With MACE-MPA-0 (machine-learned potential), we obtain for CaGaSiH (P3m1) (+3% biaxial strain in the (0001) plane) a cell volume per atom of 18 Å3/atom. Measurements on unstrained CaGaSiH (P3m1) find a volume of 17.26 Å³/atom (diffraction).
Calculations on TaVMoC2 (R3m) (+1.5% uniaxial strain along [1-100]) with PBE yield a mean density of states in a window of roughly ±0.2 eV centred on E_F of 0.664 states/eV per atom, an E_strained − E_unstrained of 2.635 meV per atom and a σ_uniaxial (tensile > 0) of 4.956 GPa.
Calculations on PdPt2S6 (P-31m) with r²SCAN+rVV10 yield an enthalpy of formation of -0.4 eV per atom.
With r2SCAN, we obtain for MgB2C2 (Pmma) a cell volume per atom of 9 Å3/atom.
Calculations on K5As2O4(N3)3 (P1) (gap: HSE06, wavelength: 589, thickness: 500) with r²SCAN+rVV10 yield a theoretical Kane energy parameter of the lowest vertical band-to-band transition of 0.17 eV.
Calculations on orthorhombic NiGe (Pnma) with r2SCAN (remark: doubtful: it includes the strain energy of another functional's geometry) yield an enthalpy of formation of -0.3 eV per atom.
With r²SCAN+rVV10, we obtain for ThPSe (P4/nmm) a density of 8.17 g cm⁻³, a decomposition energy (negative if stable) of 16 meV per atom, an E_coh of 5.85 eV per atom and an electronic DOS g(E_F) of 0.20 per eV per atom.
Calculations on KBaMnO4 (Pnma) with r²SCAN+U yield a cell volume per atom of 17 Å3/atom.
Calculations on Li6BeO4 (P-43m) with r2SCAN yield an enthalpy of formation of -2.1 eV per atom.
Calculations on RbMgAs (P4/nmm) with r2SCAN yield a total magnetic moment per atom of 0.0 μ_B/atom.
Calculations on VWCO (R3m) with PBEsol yield a theoretical band gap of 0.0 eV.
With PBE, we obtain for KNaSeO3 (P63) an enthalpy of formation of -1.4 eV per atom.
Calculations on tetragonal perovskite PbTiO3 (-2.4% biaxial strain in the (001) plane) with LDA yield a cell volume per atom of 12 Å3/atom. Experiment gives unstrained PbTiO3 (P4mm) a volume of 12.66 Å³/atom (90 K, diffraction).
With PBE+D4, we obtain for B2AsSb (P-4m2) (+1.2% biaxial strain in the (001) plane) an E_strained − E_unstrained of 3.395 meV per atom and an avg. in-plane stress (+ = tension) of 2.879 GPa.
With PBEsol, we obtain for ScTiMo2C4 (P-3m1) a density of 6.68 g cm⁻³ and an electronic DOS g(E_F) of 0.57 per eV per atom.
Calculations on SiSn (P-6m2) with PBE+D3(BJ) yield an enthalpy of formation of 0.2 eV per atom.
With r²SCAN+rVV10, we obtain for Na7TaAs4 (Pmn21) a static dielectric constant ε_0 of 14.
With r2SCAN, we obtain for WMo2 (P-3m1) a ρ(300 K) of 6 μΩ cm.
With PBEsol, fully quasi-harmonic, we obtain for NaCdSb (F-43m) a full-QHA α_V/3 at room temperature (PBEsol) of 23.3 ppm/K.
Calculations on YTiSn (P4/nmm) with PBEsol (remark: doubtful: the average over energy may be far from the value at the Fermi level itself, and can even change the other way) yield a mean density of states in a window of roughly ±0.2 eV centred on E_F of 1.099 states/eV per atom.
With PBEsol, we obtain for BP (P63/mmc) a lowest optical phonon frequency at Γ (imaginary shown as negative) of -370.0 cm-1.
With revTPSS, we obtain for Ta2VB6 (R-3m) (remark: doubtful: it includes the strain energy of another functional's geometry) a mixing energy relative to TaB2 and VB2 in the P6/mmm structure of 15.13 meV per atom.
Calculations on TbScTa2O8 (P2) with r2SCAN yield a decomposition energy (negative if stable) of 28 meV per atom.
With r2SCAN, we obtain for Zr3Ni (Cmcm) (no spin) an enthalpy of formation of -0.1 eV per atom.
Calculations on LiTiNiGa (F-43m) with HSE06 yield a theoretical band gap of 1.1 eV.
Calculations on ZrSnF6 (P2/c) with r2SCAN yield a high-frequency dielectric constant ε_∞ of 3.09.
With r²SCAN+rVV10, we obtain for Sm3(BO3)S3 (P-1) a wavenumber of the softest optical phonon of 68 cm-1, an ω_max(Γ) with LO–TO splitting of 1344 cm-1, a total hyperbolic bandwidth of 269 cm-1 and a frequency of the softest polar mode of 88 cm-1.
With r²SCAN+rVV10, we obtain for AgTaCl7 (P1) a density of 3.94 g cm⁻³, a decomposition energy (negative if stable) of 23 meV per atom and an E_coh of 3.57 eV per atom.
Calculations on an ultrathin sheet of Sb2S3 (R-3m) (3 layers) with SevenNet-l3i5+D3(BJ) (machine-learned potential) yield a cleavage energy E_cl of 0.4 J m⁻².
Calculations on NIO5 (Cm) with HSE06 yield a theoretical band gap of 3.5 eV.
Calculations on CsAlSiS4 (I-4) with HSE06 yield a theoretical minimum direct energy gap of 4.71 eV.
Calculations on In3W (Fm-3m) with PBEsol yield a theoretical band gap of 0.0 eV.